When Nb3Ag2 (Fmmm) is calculated with PBEsol, the theoretical band gap is 0.00 eV.
When Ca2LaNbO6 (C2/m) is calculated with HSE06, the theoretical band gap is 4.54 eV.
We ran HSE06 on a randomly mixed alloy of BaMoxW1−xO4 (x = 0.75) (I41/a) and found that its theoretical band gap is 5.64 eV.
We ran PBEsol on GeIrTa (P-62m) (at the lattice parameters of TaNiGe) and found that its theoretical band gap is 0.00 eV. Experimentally, unstrained GeIrTa (cubic half-Heusler (LiAlSi-type), F-43m) has a band gap of 1.64 eV (ceramic, 300 K, UV-vis diffuse reflectance).
We ran HSE06 on Ag2MgSe3SiTe (Cm) (ordered Cm structure with 67% unlike-atom pairs) and found that its theoretical band gap is 1.56 eV.
We ran G0W0 with spin-orbit coupling on O8TeZr3 (Pca21) and found that its theoretical band gap is 4.42 eV.
When CsSe3Sn (P-1) is calculated with GW (G0W0@r2SCAN), the theoretical band gap is 2.23 eV.
When H4LuNO7P2 (P21/c) is calculated with r2SCAN, the theoretical band gap is 5.79 eV.